Calculated properties

Bi6TeO12 (R-3), calculated at 300 K / r²SCAN+rVV10 / median MFP of heat-carrying phonons: 23 nm / median v_g (heat carriers): 2.0 km s⁻¹ / thermal-conductivity-weighted median phonon lifetime: 9.9 ps
Fe2AlO2(BO3) (Pbam) / HSE06 / calculated minimum direct band gap: 2.88 eV
KLiMnO2 (C2/m) / r²SCAN+U / mean vibrational wavenumber of the K sublattice: 129 cm^-1 / mean vibrational wavenumber of the Li sublattice: 459 cm^-1 / mean vibrational wavenumber of the Mn sublattice: 203 cm^-1 / mean vibrational wavenumber of the O sublattice: 351 cm^-1
wurtzite GaN (P63mc), interstitial Ru, in the growth that favours it most / r²SCAN with HSE06 band edges / defect formation energy E^f for a mid-gap Fermi level: 7.52 eV
CaAgSb (Pnma) / r²SCAN / electron DOS effective mass: 1.1 m₀ / conduction-band effective DOS at room temperature: 2.7e+19 per cm³ / E_CB2 − E_CB1: 0.00 eV / m_h*: 0.16 m₀ / hole density-of-states effective mass: 0.21 m₀ / effective DOS N_v (T = 300 K): 2.5e+18 per cm³; vs measured: hole mass = 0.5 m_e (polycrystal, 323 K, Seebeck and Hall data)
Au4SnSb3 (Imm2) / r²SCAN / antimony 5s occupation number per atom: 1.9 / E_F-referenced center of mass of the occupied Sb 5s partial DOS: -9.35 eV / antimony 5p occupation number per atom: 3.4 / E_F-referenced center of mass of the occupied Sb 5p partial DOS: -3.51 eV
Pd12Au3Ga (P4/mmm) / r²SCAN / calculated band-gap energy: 0.00 eV
YPt2Al3 (C2/m) / r²SCAN / yttrium 4d occupation number per atom: 1.9 / E_F-referenced center of mass of the occupied Y 4d partial DOS: -2.52 eV / platinum 5d occupation number per atom: 9.0 / E_F-referenced center of mass of the occupied Pt 5d partial DOS: -4.10 eV / aluminum 3p occupation number per atom: 2.2 / E_F-referenced center of mass of the occupied Al 3p partial DOS: -3.73 eV
Ca2PdZn2 (Immm), (001) slab, Ca-terminated, with PdZn2 beneath / r²SCAN / surface relaxation Δz of the outer Ca atoms (relative to the slab center, outward positive): -0.16 Å
Na3PtRh3O8 (R-3m) / r²SCAN / electron DOS effective mass: 3.6 m₀ / conduction-band effective DOS at room temperature: 1.7e+20 per cm³ / E_CB2 − E_CB1: 0.08 eV / m_h*: 7.4 m₀ / hole density-of-states effective mass: 16 m₀ / effective DOS N_v (T = 300 K): 1.7e+21 per cm³
GaAlTe2 (P-6m2), aluminum vacancy, under the most favorable growth conditions for the defect / r²SCAN+rVV10 with HSE06 band edges / defect formation energy E^f for a mid-gap Fermi level: 1.34 eV
Pb2EuI6 (R-3m) / r²SCAN+U / ⟨μ_spin(Eu)⟩ including induced moments: 6.96 Bohr magnetons